| formula | symmetry | case | theory | remark | result | experiment |
|---|---|---|---|---|---|---|
| MgPt<sub>2</sub>Ga<sub>2</sub> | P-3m1 | - | HSE06 | - | theoretical electronic band gap 0.0 eV | - |
| (010)-oriented monoclinic Ga2SSeTe surface | Cm, monoclinic | 3.9 Å film | r²SCAN | - | E<sub>surf</sub> 0.3 J m-2 | - |
| MgAl2O4 spinel | Fd-3m | N on O's site | HSE06 | - | (3+/2+) thermodynamic transition level above the valence band edge 0.92 eV; (3+/2+) thermodynamic transition level below the conduction band edge 6.25 eV; (2+/+) thermodynamic transition level above the valence band edge 1.31 eV; (2+/+) thermodynamic transition level below the conduction band edge 5.87 eV; (+/0) thermodynamic transition level above the valence band edge 1.56 eV; (+/0) thermodynamic transition level below the conduction band edge 5.62 eV | - |
| Zr<sub>2</sub>PdAu | Pmc2<sub>1</sub> | - | r²SCAN | - | minimum zirconium–palladium bond distance d<sub>min</sub> 2.77 Å; minimum palladium–gold bond distance d<sub>min</sub> 2.84 Å | - |
| PbGeSi<sub>8</sub> | R3m | - | GGA-PBEsol | - | E<sub>form</sub> 0.1 eV/atom | - |
| MgIrZn2 | Fm-3m | 193Ir Mössbauer spectrum | r²SCAN | - | Ir isomer shift relative to Ir metal 0.20 mm/s; Mössbauer quadrupole splitting of iridium 0.00 mm/s | - |
| Sr<sub>2</sub>Pd<sub>3</sub>AuBi<sub>4</sub> | P-4m2 | - | r²SCAN+rVV10 | - | 400–700 nm absorption cross section per volume of a sphere in water in the small-particle limit 24 μm²/μm³; 700–1350 nm absorption cross section per volume of a sphere in water in the small-particle limit 6.5 μm²/μm³ | - |
| CsK<sub>2</sub>(O<sub>2</sub>)<sub>3</sub> | P6/mmm | - | r²SCAN | - | CBM effective mass 3.40 mₑ | - |
| YCo<sub>2</sub>RhSi<sub>2</sub> | Imma | (010) slab, top layer YRh, then Si | r²SCAN | - | electron work function 4.2 eV | - |
| AlB<sub>12</sub>C<sub>2</sub> | Cm | - | r²SCAN | - | hole effective mass at 2° from the a axis 0.36 mₑ; effective mass of holes in the b direction 0.56 mₑ; m<sub>h</sub>* (2° from c*) 1.2 mₑ | - |
| LaRh<sub>2</sub>GeSi | I4mm | - | r²SCAN | - | E<sub>form</sub> -1.1 eV/atom | - |
| Pd<sub>5</sub>Bi<sub>6</sub> | Immm | - | r²SCAN | - | free-carrier plasma frequency 5.29 eV; Fermi velocity v<sub>F</sub> (rms) 7.73 ×10⁵ m/s; λ × ρ<sub>0</sub> 14.5 ×10⁻¹⁶ Ω m²; lowest free-carrier plasma energy 4.82 eV; maximum plasma energy ħω_p 5.60 eV; ρλ product along the best axis 13.7 ×10⁻¹⁶ Ω m² | - |
| Mg2PN3 | Cmc21 | +2.4% uniaxial strain along [010] | mTASK | - | theoretical electronic band gap 5.8 eV | unstrained Mg2PN3 (Cmc21): band gap = 5.0 eV (powder, diffuse reflectance) |
| tin sesquioxide | R-3 | - | r²SCAN+rVV10 | - | phonon free energy at 50 K 61 meV/atom; phonon free energy at 100 K 59 meV/atom; phonon free energy at 200 K 47 meV/atom; phonon free energy at 298 K 28 meV/atom; phonon free energy at 600 K -67 meV/atom; phonon free energy at 1000 K -250 meV/atom | - |
| Ca<sub>2</sub>ScTaO<sub>6</sub> | P4/mmm | - | SOGGA | - | minimum optical phonon frequency ω<sub>min</sub> at the Γ point (imaginary modes negative) -221.8 1/cm; ⟨ε<sub>∞</sub>⟩ 4.886; orientationally averaged refractive index in the long-wavelength limit 2.210; extraordinary minus ordinary refractive index 0.008 | - |
| BaSn<sub>2</sub>S<sub>4</sub> | Pnma | - | r²SCAN | - | r2SCAN gap without SOC 1.55 eV | - |
| MnScInF<sub>6</sub> | P312 | - | r²SCAN+U | - | EFG V<sub>zz</sub> (F) -2.96 ×10²¹ V/m²; quadrupole asymmetry parameter for fluorine 0.71 | - |
| Cu<sub>2</sub>CdGeTe<sub>3</sub>Se | Cm | - | r²SCAN+rVV10 | - | ratio of bulk to shear moduli (K/G) 2.50; longitudinal sound velocity 3.82 km/s; transverse speed of sound 1.95 km/s; Debye sound velocity v<sub>D</sub> 2.19 km/s; Debye temperature (Θ<sub>D</sub>) 218 K; minimal lattice thermal conductivity (k<sub>min</sub>) 0.48 W/mK | - |
| Nb<sub>4</sub>GaC<sub>2</sub> | Cmcm | (001) slab | r²SCAN | - | E<sub>surf</sub> 2.4 J m-2 | - |
| Cs2Mn(CO3)2 | R-3m | - | r²SCAN+U | - | energy above the ground-state hull 37 meV/atom; mass density 4.21 g/cm3 | - |
| Hf<sub>2</sub>RuPdSb<sub>2</sub> | I-42d | electron transport | r²SCAN + SOC | The undoped crystal's own electrons and holes change the coefficient by 10 μV/K or more up to 10¹⁹ per cm³ at 900 K, and the second set's often at heavier doping and lower temperature too. Those values hang on the gap, and on giving electrons and holes the same relaxation time. HSE06 gives these bands a gap of 1.12 eV | thermopower at 600 K for a doping level of 1e+18 cm⁻³ -616 μV/K; thermopower at 600 K for a doping level of 1e+19 cm⁻³ -420 μV/K; thermopower at 600 K for a doping level of 1e+20 cm⁻³ -229 μV/K; thermopower at 600 K for a doping level of 1e+21 cm⁻³ -82 μV/K | - |
| 1L-WSe<sub>2</sub> with an amorphous In<sub>2</sub>Si<sub>2</sub>O<sub>7</sub> overlayer | - | - | r²SCAN with hybrid band edges | a learned potential made the glass; this method failed its lab check | conduction band offset (CBO, In<sub>2</sub>Si<sub>2</sub>O<sub>7</sub> minus WSe<sub>2</sub>) -0.42 eV; valence band offset (VBO, barrier for holes from WSe<sub>2</sub> into In<sub>2</sub>Si<sub>2</sub>O<sub>7</sub>) 3.853 eV | - |
| Mg<sub>2</sub>RuCu | P4/mmm | under biaxial strain of +3% in the (110) plane | HSE06 | - | average DOS within approximately ±0.2 eV of the Fermi level 0.318 states/eV per atom; Fermi velocity averaged over the Fermi surface 5.777 10⁵ m/s; E<sub>strained</sub> − E<sub>unstrained</sub> 14.64 meV/atom; average in-plane stress (tensile positive) 5.122 GPa | - |
| MgPdSn4 | I4/mcm | - | r²SCAN | - | bulk elastic modulus 56 GPa | - |
| tetragonal PbTiO3 | P4mm | interstitial Fe | r²SCAN with HSE06 band edges | further charges may be stable | (+/0) thermodynamic transition level above the valence band edge 2.57 eV; (+/0) thermodynamic transition level below the conduction band edge 0.50 eV | - |
| Tl<sub>2</sub>GeSe<sub>3</sub> | P-1 | germanium-site antimony | r²SCAN+rVV10 with HSE06 band edges | - | no-phonon line energy for hole trapping by the defect in charge state 0 0.81 eV; relaxation energy E<sub>rel</sub> (hole capture, initial charge 0) 0.37 eV; mean energy of the phonons coupled to hole capture by a centre of charge 0 17 meV; lower bound on the electron–phonon coupling strength (Huang–Rhys S) for hole capture at defect charge 0 22.3; classical barrier for nonradiative hole capture in charge state 0 0.13 eV; emission peak energy for radiative hole capture in charge state 0 0.44 eV | - |
| FeMn4 | I4/m | at 12 GPa | HISS | doubtful: the run may have ended in a false, metastable or unconverged electronic or spin state | average DOS within approximately ±0.4 eV of the Fermi level 0.503 states/eV per atom; largest local spin magnetic moment μ<sub>spin</sub> 4.380 Bohr magnetons | - |
| Sr2GeP2 | P21/c | - | r²SCAN+rVV10 | - | CBM effective mass 0.57 mₑ | - |
| SrSiN<sub>2</sub> | P2<sub>1</sub>/c | silicon-on-nitrogen antisite defect, 4e Wyckoff site, (x, y, z) = (0.28, 0.73, 0.12) | r²SCAN with HSE06 band edges | further charges may be stable | (0/-) thermodynamic transition level above the valence band edge 1.86 eV; (0/-) thermodynamic transition level below the conduction band edge 2.21 eV | - |
| Ir<sub>5</sub>Ni | P4/mmm | - | HSE06 | - | theoretical electronic band gap 0.0 eV | - |
| ZrNi<sub>3</sub>(10-10) [P6<sub>3</sub>/mmc]/PbSe(100) [Fm-3m] stack, lattice match 3 | - | - | r²SCAN+rVV10 | - | minimum atom–atom distance between film and substrate 2.31 Å; interface dipole (ID) -0.180 eV | - |
| C<sub>6</sub>H<sub>2</sub>N<sub>2</sub>S<sub>2</sub> | P-1 | - | r²SCAN+rVV10 | - | E<sub>form</sub> 0.3 eV/atom | - |